Calculated properties

[SCAN] Heusler TiCo2Si: net magnetization = 0.5 Bohr magnetons per atom; vs measured: net moment = 0.49 μB/atom (at 5 K, by SQUID magnetometry, on a polycrystal)
[DFT-r2SCAN] KNaIrF6 (P312): net magnetization = 0.1 Bohr magnetons per atom
[DFT-r2SCAN] V2Co2Rh (P4/mbm): net magnetization = 0.0 Bohr magnetons per atom
[DFT-r2SCAN] Nb2MoCo (P4/mmm): net magnetization = 0.3 Bohr magnetons per atom
[DFT-PBEsol] MnSO4 (Cmcm) (remark: in its own antiferromagnetic order): net magnetization = 0.0 Bohr magnetons per atom
[DFT-PBEsol] Hf2MnCo3 (R-3m), (0001) in-plane biaxial strain of -1.5%: net magnetization = 0.4 Bohr magnetons per atom
[DFT-r2SCAN] MoGaAl (P3212): net magnetization = 0.0 Bohr magnetons per atom
[r²SCAN+U] Ba3Sn2MoO9 (C2/m): net magnetization = 0.0 Bohr magnetons per atom
[DFT-r2SCAN] URu2Al10 (Cmcm): net magnetization = 0.0 Bohr magnetons per atom
[DFT-r2SCAN] BaFePtP2 (F222), -1.5% uniaxial strain parallel to [110]: net magnetization = 0.0 Bohr magnetons per atom
[r²SCAN+rVV10] PbInNpBr6 (P-31c): net magnetization = 0.0 Bohr magnetons per atom
[r²SCAN+U] Sr4FePtO8 (Cmmm): net magnetization = 0.4 Bohr magnetons per atom
[DFT-r2SCAN] CsPdGaF6 (P312): net magnetization = 0.0 Bohr magnetons per atom
[r²SCAN+U] MnHfF6 (R-3): net magnetization = 0.0 Bohr magnetons per atom
[r²SCAN+D4] GeBr2 (P-3m1): net magnetization = 0.0 Bohr magnetons per atom
[DFT-HSE06] Co3Pt2Cu7 (P2/m): net magnetization = 0.5 Bohr magnetons per atom
[r²SCAN+rVV10] Sc5Sb4S (R-3m): net magnetization = 0.0 Bohr magnetons per atom
[HISS] ZrMn6GaGe5 (P-6m2): net magnetization = 1.6 Bohr magnetons per atom
[DFT-r2SCAN] NbCoAl (P4122) (remark: the magnetic order is undecided): net magnetization = 0.6 Bohr magnetons per atom
[DFT-r2SCAN] Ca2YCu (P4mm): net magnetization = 0.1 Bohr magnetons per atom
[r²SCAN+rVV10] CaMg5Bi4 (P-3m1): net magnetization = 0.0 Bohr magnetons per atom
[DFT-PBEsol] V2Cr2GaSnC2 (P-3m1), superlattice with a 2 + 2 repeat: net magnetization = 0.1 Bohr magnetons per atom
[DFT-r2SCAN] WReC2 (Imm2): net magnetization = 0.0 Bohr magnetons per atom
[r²SCAN+rVV10] Cs5RuO4F2 (Amm2): net magnetization = 0.1 Bohr magnetons per atom